DFT results

We ran r2SCAN on Cu6 Ge1 Mo1 S8 in P6<sub>3</sub>mc (T = 600 K) and found that its upper cut-off frequency enclosing 50% of the integrated spectral thermal conductivity κ(ω) is 36 1/cm and its upper cut-off frequency enclosing 90% of the integrated spectral thermal conductivity κ(ω) is 55 1/cm.

We ran r2SCAN on Mo1 S2 Se2 Sn1 in Pm and found that its density of states within about 0.2 eV of the Fermi energy is 0.291 states/eV per atom.

When Ir2 Mo1 Ni2 W3 in Fmm2 is calculated with LDA (remark: doubtful: it includes the strain energy of another functional's geometry), the enthalpy of mixing ΔH<sub>mix</sub> from the Pmmm end members Mo<sub>2</sub>IrNi and W<sub>2</sub>IrNi is -2.060 meV per atom.

We ran r2SCAN on wurtzite zinc oxide and found that its mean coefficient of linear thermal expansion at 200 K is 2.1 10⁻⁶/K, its mean coefficient of linear thermal expansion at 300 K is 3.8 10⁻⁶/K, its mean coefficient of linear thermal expansion at 400 K is 4.7 10⁻⁶/K, its mean coefficient of linear thermal expansion at 500 K is 5.2 10⁻⁶/K, its mean coefficient of linear thermal expansion at 700 K is 5.6 10⁻⁶/K and its mean coefficient of linear thermal expansion at 1000 K is 5.9 10⁻⁶/K. In the lab, ZnO (P63mc) shows a linear thermal expansion coefficient of 4 10⁻⁶/K (hexagonal, single crystal, whisker).

We ran r2SCAN+rVV10 on ML ZrSe<sub>2</sub>/Ta<sub>2</sub>Se and found that its unrelaxed work of separation W<sub>sep</sub> is 0.417 J m-2, its height of the monolayer above the substrate surface is 3.082 Å, its work function Φ of the contact is 3.786 eV and its vacuum level shift on adding the 2D layer is 1.333 eV.

We ran r2SCAN+rVV10 on Cs1 Te3 Tm1 Zn1 in Cmcm and found that its density ρ is 5.95 g/cm3 and its decomposition energy ΔE<sub>d</sub> (compound minus competing phases) is -27 meV per atom. As measured, it has a density of 5.955 g/cm³ (orthorhombic, 153 K, calculated from X-ray cell).

When Al1 B1 Cd4 Ir4 in C2/m (at the lattice parameters of Ir<sub>4</sub>In<sub>4</sub>AlB) is calculated with r2SCAN, the lowest zone-centre optic mode frequency (negative when imaginary) is 69.04 1/cm.

We ran r2SCAN on Rb2NaEuF6 in I4/m and found that its electron density-of-states effective mass is 25 mₑ, its electron effective density of states (Nc) at 300 K is 3.1e+21 cm⁻³, its E(next same-spin CB) − E(lowest CB) is 4.53 eV, its absolute energy difference between the majority- and minority-spin conduction band edges is 3.72 eV, its m<sub>h</sub>* (DOS) is 21 mₑ and its hole effective density of states (Nv) at 300 K is 2.5e+21 cm⁻³.

When Ga1 I4 Na3 in I4/mmm is calculated with r2SCAN+SOC, the electron band mass is 0.31 mₑ.

We ran r2SCAN+U on F4 O1 Ra1 V1 in Fdd2 and found that its modulus of the V atomic spin moment with SO coupling is 0.73 Bohr magnetons and its total spin mag. moment incl. SO coupling is 1.00 μB per formula unit.

When Na2AmAtO6 in R-3 is calculated with r2SCAN, the hull distance is 46 meV per atom, the density ρ is 7.07 g/cm3 and the spin-orbit-corrected formation energy per atom is -1.624 eV atom⁻¹.

We ran PBEsol on H2 Se1 Sr2 in I4/mmm (shear strain of +4.5% between the [110] and [001] directions) and found that its lowest zone-centre optic mode frequency (negative when imaginary) is 88.84 1/cm, its ε<sub>∞</sub> (isotropic average) is 5.238 and its directionally averaged long-wavelength refractive index is 2.289.

We ran GLLB-SC on alpha-SnSe in Pnma (+3.38% shear strain between [010] and [001]) and found that its directionally averaged hole effective mass (harmonic mean) is 0.343 mₑ. Measurements on unstrained SnSe (Pnma) find a hole mass of 0.35 m_e (photoemission).

When Al1 Hf5 Sn2 in I4/mcm is calculated with r2SCAN, the L* (CIELAB colour) is 73, the CIE a* is 3, the CIELAB b* is 1 and the C* value in CIELAB color space is 3.

We ran r2SCAN on Ag3 Mg1 Sr3 in C2/m and found that its ω<sub>p</sub> is 3.06 eV, its square root of the mean-square Fermi velocity is 4.63 ×10⁵ m/s, its interconnect figure of merit ρλ is 26.6 ×10⁻¹⁶ Ω m², its minimum plasma frequency is 2.62 eV, its largest principal value of ω<sub>p</sub> is 3.34 eV and its ρλ product along the best axis is 22.1 ×10⁻¹⁶ Ω m².

When Co2Cu4AgPt in Pmm2 is calculated with PBEsol+DMFT, the largest long-lived d-shell local moment in the paramagnetic state is 1.561 Bohr magnetons and the largest instantaneous d-electron local moment is 1.816 Bohr magnetons.

When Sr2FeZnO6 in Fm-3m (at 3 GPa) is calculated with MACE-MPA-0 (machine-learned potential), the V/N is 11.8 Å^3/atom.

We ran HSE06 on a randomly mixed alloy of Ba<sub>0.5</sub>Sr<sub>1.5</sub>ZnWO<sub>6</sub> in Fm-3m (remark: The cell didn't keep the structure that is given, since the atoms of one kind of site moved 0.25 Å together, so its values are those of a distorted form) and found that its computed SOC-corrected band gap is 4.57 eV and its computed minimum direct energy gap is 4.67 eV.

We ran r2SCAN on Mg1 O2 S6 Zn7 in P3m1 and found that its directionally averaged hole effective mass (harmonic mean) is 0.528 mₑ, its highest zone-center phonon frequency of the computed cell is 534.5 1/cm and its enthalpy of mixing ΔH<sub>mix</sub> from the P3m1 end members MgZn<sub>7</sub>O<sub>8</sub> and MgZn<sub>7</sub>S<sub>8</sub> is 56.38 meV per atom.

We ran r2SCAN on HfZrPdAg in P4mm and found that its ω<sub>p</sub> is 4.23 eV, its square root of the mean-square Fermi velocity is 5.18 ×10⁵ m/s, its interconnect figure of merit ρλ is 14.8 ×10⁻¹⁶ Ω m², its minimum plasma frequency is 4.14 eV, its largest principal value of ω<sub>p</sub> is 4.39 eV and its ρλ product along the best axis is 14.0 ×10⁻¹⁶ Ω m².

When Mg1 Pb5 Se3 Te3 in P3m1 is calculated with HSE06, the computed E<sub>g</sub>^dir is 1.091 eV.

When Mn1 O12 V5 in P2/c is calculated with r2SCAN+U (remark: without LO-TO splitting), the maximum zone-center phonon frequency (no LO-TO splitting) is 828 1/cm.

We ran HSE06 on Fe1 Hf4 Ni1 in P4/mmm (remark: without LO-TO splitting) and found that its maximum zone-center phonon frequency (no LO-TO splitting) is 205 1/cm.

When Al1 Ni2 Ta1 in P4/mmm is calculated with PET-OMat-S (machine-learned potential) (remark: without LO-TO splitting), the maximum zone-center phonon frequency (no LO-TO splitting) is 312 1/cm.